{"formula": "LaPO4", "sg": "P21/c", "xc": "BEEF-vdW", "calculated band gap [eV]": 4.1, "measured": "band gap 8.7 eV"}
{"formula": "GeSiO4", "sg": "P3121", "xc": "r2SCAN", "largest component of the Pockels tensor [pm/V]": 0.70, "largest product of the cubed refractive index and the Pockels coefficient [pm/V]": 2.96, "largest n³r divided by the dielectric constant along the field [pm/V]": 0.58}
{"formula": "Ba(110) on KBr(001) (rock salt structure)", "xc": "r²SCAN+rVV10", "interfacial distance [Å]": 3.51}
{"formula": "C₁₂H₁₄CuF₃O₂", "sg": "P1̄", "xc": "r²SCAN+rVV10", "CBM effective mass [m0]": 6.20}
{"formula": "ZnMnS₂", "sg": "P3m1", "xc": "HSE06", "clamped-ion dielectric permittivity ε(∞)": 5.09, "RI": 2.26, "optical birefringence": 0.005, "sub-gap reflectivity R": 0.149, "α_el [Å³ per formula unit]": 11.3}
{"formula": "BaMg₃Rh₂", "sg": "Cmcm", "xc": "r2SCAN", "mean Bader atomic volume of barium [Å^3]": 28.6, "mean Bader atomic volume of magnesium [Å^3]": 9.1, "mean Bader atomic volume of rhodium [Å^3]": 37.8}
{"formula": "La₃SbO₃", "sg": "C2/m", "xc": "r2SCAN", "upper limit of the phonon spectrum [cm⁻¹]": 522, "highest longitudinal-optic mode frequency at the Brillouin zone centre [cm⁻¹]": 520, "phonon band center [cm⁻¹]": 204, "Debye temperature Θ_D based on the mean phonon frequency ⟨ω⟩ [K]": 391, "width of the largest phonon bandgap [cm⁻¹]": 0, "ZPVE [meV/atom]": 37.9}
{"formula": "β-Na₂S₂", "case": "300 K", "xc": "r2SCAN", "lattice thermal conductivity along the a axis [W m-1 K-1]": 2.2, "phonon thermal conductivity along b [W m-1 K-1]": 2.2, "κ_L,c [W m-1 K-1]": 1.3}
{"formula": "IrSbS", "sg": "P21/c", "xc": "r²SCAN shifted to the HSE06 gap", "calculated offset of the absorption onset above the band gap [eV]": 0.68, "direct-transition absorption onset at α = 10 × 10⁴ cm⁻¹ [eV]": 2.46, "direct absorption coefficient at 589 nm [per μm]": 1.5, "ideal solar conversion efficiency of a 0.5 micron thick PV cell without phonon-assisted absorption [%]": 13.9}
{"formula": "FeNi₈Pd₃", "sg": "Pm", "xc": "r2SCAN", "on-site magnetic moment m_Fe [μ_B]": 3.22}
{"formula": "ZnScInSe3", "sg": "Cmcm", "xc": "r²SCAN+rVV10", "remark": "without LO-TO splitting", "highest phonon wavenumber at q = 0 (without LO–TO splitting) [cm⁻¹]": 265}
{"formula": "K₆Au₂ICl₃", "sg": "C2/m", "xc": "r²SCAN+rVV10", "iodine electric field gradient (V_zz) [×10²¹ V/m²]": -3.74, "I quadrupolar asymmetry parameter η_Q": 0.56, "absolute value of eQV_zz/h at the iodine nucleus [MHz]": 62.3, "I NQR frequency ν_NQR (highest line) [MHz]": 17.7}
{"formula": "CaPt₂BP", "sg": "I4mm", "xc": "r²SCAN+rVV10", "volume [A^3/atom]": 15}
{"formula": "Fr₂Mn₃S₄", "sg": "Ibam", "xc": "r²SCAN+rVV10", "Mn–S nearest-neighbor distance [Å]": 2.39, "Fr–S nearest-neighbor distance [Å]": 3.61}
{"formula": "BaLa₂PdO₅(100) surface", "sg": "P4/mbm", "case": "outermost layer La, subsurface 2 O, from the bulk band edges", "xc": "r2SCAN", "surface IP [eV]": 3.7}
{"formula": "MgZnMnF6", "sg": "P-31c", "xc": "r²SCAN+U", "Néel temperature [K]": 1.5, "T_ord (mean field) [K]": 1.9, "paramagnetic Curie temperature θ_p [K]": -1.5, "spin-wave bandwidth [meV]": 0.20, "highest magnon speed [km/s]": 0.12, "spin-wave velocity along the slowest direction [km/s]": 0.09}
{"formula": "AuCu₅Sn₅Bi", "sg": "P1", "case": "neutral Cu vacancy (V_Cu) (site 3 of 5), 24 atoms per supercell", "xc": "rev-vdW-DF2", "DOS near E_F (about ±0.4 eV) [states/eV per atom]": 0.393}
{"formula": "Nb₂CS MAX phase", "xc": "r2SCAN", "bare plasma frequency ω_pl [eV]": 4.94, "rms Fermi velocity ⟨v_F²⟩^(1/2) [×10⁵ m/s]": 5.27, "electrical resistivity times electron MFP [×10⁻¹⁶ Ω m²]": 11.8, "ħω_p,min [eV]": 2.92, "largest principal plasma frequency [eV]": 5.69, "ρ_0λ along the best axis [×10⁻¹⁶ Ω m²]": 9.15}
{"formula": "monoclinic HfO₂", "sg": "P2₁/c", "case": "Hf vacancy (V_Hf)", "xc": "HSE06", "remark": "v_Hf(+1) can rearrange into a lower defect; the host may rearrange around v_Hf(+1); a lower state of v_Hf(+1) may be missing; shallow levels aren't counted", "highest stable charge state [e]": 1}
{"formula": "Rb3CmF8", "sg": "I4/mmm", "xc": "r2SCAN", "fluorine electric field gradient (V_zz) [×10²¹ V/m²]": 12.7, "F quadrupolar asymmetry parameter η_Q": 0.10}
{"formula": "Hf₃ZrO", "sg": "Cm", "xc": "Meep, on r²SCAN", "wire grid polarizer contrast ratio at 365 nm [dB]": 27.5, "transmittance of the wire-grid polariser at a wavelength of 365 nm [%]": 67}
{"formula": "BiAsS", "sg": "Pnma", "xc": "LDA", "DOS near E_F (about ±0.4 eV) [states/eV per atom]": 0.114}
{"formula": "Sb (0001) deposited on corundum-structured In₂O₃ (112̄0)", "xc": "r²SCAN+rVV10", "remark": "this method failed a lab check: a work of adhesion's change between two substrates", "interfacial work of separation [J/m^2]": 0.54, "W_adh (upper limit 2 × metal surface energy) [J/m^2]": 0.54}
{"formula": "orthorhombic SiSe₂", "sg": "Ibam", "xc": "MACE-MPA-0+D3(BJ) (machine-learned potential)", "volume [A^3/atom]": 29, "measured": "volume 28.25 Å³/atom (diffraction)"}